DFT results

alpha-Sn (Fd-3m), -3% biaxial strain in the (001) plane by PET-OMAD-S (machine-learned potential) → volume per atom 33.9 Å3/atom; vs lab value: unstrained Sn (Fd-3m): volume 34.19 Å³/atom (diffraction)
wolframite-type ScNbO4 by PBEsol → heat of formation -3.15 eV/atom
MgPt (P2_13, #198), compare: structure by RPBE against the same structure → relative energy ΔE_RPBE with respect to the trial's reported lower-energy structure 142 meV/atom
LaAs2 (P2_1/c, #14) by r2SCAN+rVV10 → crystallographic density D_x 6.37 g/cm3, formation energy with respect to competing phases -30 meV/atom, crystal binding energy relative to isolated atoms 4.70 eV/atom; vs lab value: LaAs2 (high-temperature LaAs2 type (above 750 C), C2/c): density 6.389 g/cm³ (B2/b setting, gamma = 135.16 deg, X-ray diffraction)